Calculated properties

GaNi₇ (Fm3̄m, no. 225) was studied in r2SCAN meta-GGA, where its shear modulus equals 92 GPa. Within r2SCAN meta-GGA, BaN₇Si₄Yb (P6₃mc, no. 186) (at 600 K) is found to have a median MFP of heat-carrying phonons of 61 nm, a median phonon group velocity (heat-carrying modes) of 3.8 km/s and a median phonon lifetime (heat-carrying modes) of 12 ps. Ag₄InZn₄ (I4/mmm, no. 139) was studied in r2SCAN meta-GGA, where its interband ε_2 at 3 eV equals 8.7 and its interband ε_2 at 5 eV equals 3.0. 2H-S₂Sn was studied in r²SCAN+D3(BJ) (remark: doubtful: two programs disagree under rVV10), where its lattice thermal conductivity at 300 K, averaged over x, y and z equals 11.67 W/m·K, its lattice thermal conductivity κ_L along c at 300 K equals 2.237 W/m·K and its average κ_L at 300 K (isotopically pure) equals 11.92 W/m·K. Measurements on S2Sn (P-3m1) find a thermal conductivity of 3.45 W/(m K) (nanostructure, 16 nm, in the basal plane, 295 K, microfabricated thermoelectric measurement platform). AsFe₈ (I4/mmm, no. 139) was studied in r²SCAN+SOC, where its total spin magnetisation (μ₀M_spin) equals 2.28 T. Within r2SCAN meta-GGA, Ca5P4 (Cmce) is found to have a r2SCAN E_g w/o SOC of 0.88 eV. Within SCAN+rVV10, Al₄As₂PSb (P4̄2m, no. 111) is found to have a calculated energy band gap of 0.86 eV. BeSe₂Zn (P3m1, no. 156) was studied in HSE06 hybrid DFT, where its calculated energy band gap equals 3.37 eV.